{"compound": "CsLiUI6", "space_group": "P-31c", "method": "r2SCAN+U", "I quadrupolar asymmetry parameter ηQ": 0.66, "I quadrupolar coupling constant CQ (absolute value) [MHz]": 236, "highest pure quadrupole resonance frequency of iodine [MHz]": 66.0}
{"compound": "AgHgBr4", "space_group": "C2/m", "method": "HSE06", "max abs(m) in Ag atomic spheres [μ_B]": 0.31, "max abs(m) in Br atomic spheres [μ_B]": 0.25}
{"compound": "tetragonal Heusler Rh2FeSn (0 0 1)", "system": "FeSn-terminated, with 2 Rh beneath", "method": "r2SCAN", "work function Φ [eV]": 4.26}
{"compound": "SmZrF7", "space_group": "P21/c", "method": "r2SCAN", "volume [Å³ per atom]": 15.8, "experiment": "SmZrF7 (P21): volume 15.87 Å³/atom (diffraction)"}
{"compound": "Zr4RhPd3", "space_group": "Pm", "method": "r2SCAN", "ε″ (interband, 3 eV)": 14, "ε″ (interband, 5 eV)": 11}
{"compound": "ordered Mg0.2Zn0.8S0.2Se0.8", "space_group": "I-4m2", "system": "+2% uniaxial strain along [001]", "method": "DD-r2SCANH", "calculated smallest direct gap [eV]": 3.155}
{"compound": "MgCoIrSn", "space_group": "F-43m", "method": "optB88-vdW", "E_f [eV atom⁻¹]": -0.16}
{"compound": "NiIr", "space_group": "R-3m", "method": "r2SCAN", "small-sphere absorption in water over the 400–700 nm range [μm²/μm³]": 9.1, "small-sphere absorption in water over the 700–1350 nm range [μm²/μm³]": 2.0}
{"compound": "CaLaCrVO6", "space_group": "Pc", "method": "r2SCAN+U and HSE06", "max. polar LO freq. [1/cm]": 769}
{"compound": "wurtzite-stannite Cu2HgSiS4(110) with a tetragonal WSi2(001) overlayer", "method": "r2SCAN+rVV10", "shortest nearest-neighbour distance across the interface [Å]": 2.21, "interfacial dipole shift [eV]": 0.22}
{"compound": "NaAu3TiTe4", "space_group": "P-43m", "system": "neutral Ti vacancy, 36-atom cell", "method": "TASK", "remark": "doubtful: the moment doesn't fit the electron count, so bands are partly filled on this k-mesh", "total spin moment per cell [μ_B]": 2.445, "largest local spin magnetic moment μ_spin [μ_B]": 0.246}
{"compound": "Sr3PbTe4", "space_group": "P4/mmm", "method": "PBEsol", "E_f [eV atom⁻¹]": -1.39}
{"compound": "CuGaBr4", "space_group": "I-4", "method": "r2SCAN", "CBM effective mass [m_e]": 0.45}
{"compound": "PdGeSbO6", "space_group": "C2/c", "method": "r2SCAN", "volume [Å³ per atom]": 10.9}
{"compound": "C9H13N3OSSn", "space_group": "P2_1", "method": "r2SCAN+rVV10", "dNN(H–C) [Å]": 1.08, "dNN(N–C) [Å]": 1.16, "dNN(N–O) [Å]": 1.32, "dNN(C–S) [Å]": 1.71, "dNN(Sn–C) [Å]": 2.13}
{"compound": "Sc4RhAgAu2", "space_group": "R-3m", "method": "r2SCAN", "remark": "metallic, and in good metals electrons carry most of the heat", "B/G ratio": 3.63, "speed of sound (longitudinal) [km s⁻¹]": 4.26, "speed of sound (transverse waves) [km s⁻¹]": 1.91, "average sound velocity [km s⁻¹]": 2.15, "Debye temperature θD [K]": 241, "minimum lattice thermal conductivity κ_min [W/m-K]": 0.64}
{"compound": "WRuIr2O8", "space_group": "Cmm2", "system": "+3% uniaxial strain along [100], other dimensions held", "method": "PBEsol", "mean density of states in a window of roughly ±0.4 eV centred on EF [states/eV per atom]": 0.531}
{"compound": "BaAg23CdNi7F48", "space_group": "P-1", "method": "r2SCAN+U", "bulk elastic modulus [GPa]": 69}
{"compound": "Ru2ZrAl", "space_group": "P4/mmm", "method": "r2SCAN", "mean Bader atomic volume of ruthenium [Å3]": 21.2, "mean Bader atomic volume of zirconium [Å3]": 12.3, "mean Bader atomic volume of aluminum [Å3]": 6.6}
{"compound": "SrAuZnGe2", "space_group": "I-4m2", "method": "r2SCAN", "EFG tensor eigenvalue Vzz for Sr [×10²¹ V/m²]": 0.47, "Sr quadrupolar asymmetry parameter ηQ": 0.00, "Sr quadrupolar coupling constant CQ (absolute value) [MHz]": 3.49, "highest pure quadrupole resonance frequency of strontium [MHz]": 0.582, "EFG tensor eigenvalue Vzz for Zn [×10²¹ V/m²]": -2.99, "Zn quadrupolar asymmetry parameter ηQ": 0.00}
{"compound": "Mg2SnSiP4", "space_group": "I-4", "method": "r2SCAN", "volume [Å³ per atom]": 22.9}
{"compound": "Pt9Sn2Bi", "space_group": "P4/mmm", "method": "r2SCAN", "mean Bader atomic volume of platinum [Å3]": 17.5, "mean Bader atomic volume of tin [Å3]": 13.6, "mean Bader atomic volume of bismuth [Å3]": 16.8}
{"compound": "Y3ZnN (1 0 0)", "space_group": "Cmcm", "system": "5.3 Å film", "method": "LDA", "mean density of states in a window of roughly ±0.4 eV centred on EF [states/eV per atom]": 0.969}
{"compound": "CsSrF3", "space_group": "Pm-3m", "system": "(100) surface, ending in CsF over SrF2, from the bulk band edges", "method": "HSE06", "surface ionization potential [eV]": 8.37}
{"compound": "Hf3Co2RhGa3", "space_group": "P-62m", "method": "r2SCAN", "maximum ρλ over the transport axes [×10⁻¹⁶ Ω m²]": 24.5}
{"compound": "ordered Ba0.5Sr0.5Ge2Sb2", "space_group": "P2/m", "method": "N12", "calculated VBM–CBM gap [eV]": 0.00}
{"compound": "K2TeI6", "space_group": "P21/c", "method": "r2SCAN shifted to the HSE06 gap+SOC", "refractive index in the long-wavelength limit": 2.55, "clamped-ion dielectric permittivity ε(∞)": 6.51, "refractive index at 589 nm": 3.47, "long-wavelength Δn": 0.026, "double refraction for 589 nm light": 0.124, "direct absorption onset at α = 1 μm⁻¹ [eV]": 2.05}
{"compound": "CdSbCl", "space_group": "P2_1/m", "method": "rVV10", "mass per unit volume [g cm⁻³]": 5.035, "mean NN distance [Å]": 2.721, "a [Å]": 4.735, "b-axis length [Å]": 4.204, "c-axis lattice parameter [Å]": 9.052, "conventional unit cell angle β [deg]": 99.28}
{"compound": "ordered BeTe0.6Se0.4", "space_group": "I-4m2", "method": "r2SCAN", "E_f [eV atom⁻¹]": -0.62}
{"compound": "Cs3Tl(SeO4)2", "space_group": "P-3m1", "method": "r2SCAN", "volume [Å³ per atom]": 21.4}
{"compound": "Ca2GaVO6", "space_group": "P2_1/c", "method": "r2SCAN", "clamped-ion dielectric permittivity ε(∞)": 5.79, "lattice contribution to the static dielectric constant": 56.1, "refr. index": 2.41, "birefringence": 0.026, "sub-bandgap reflectance": 0.171, "electronic polarizability [Å³ per formula unit]": 15.7}
{"compound": "YCuGa2", "space_group": "Cmcm", "method": "r2SCAN", "per-atom electron population of the occupied Y(4d) states": 2.0, "mean energy of the filled yttrium 4d states measured from the Fermi level [eV]": -2.22, "per-atom electron population of the occupied Cu(3d) states": 9.7, "mean energy of the filled copper 3d states measured from the Fermi level [eV]": -3.54, "per-atom electron population of the occupied Ga(4s) states": 1.1, "mean energy of the filled gallium 4s states measured from the Fermi level [eV]": -6.73}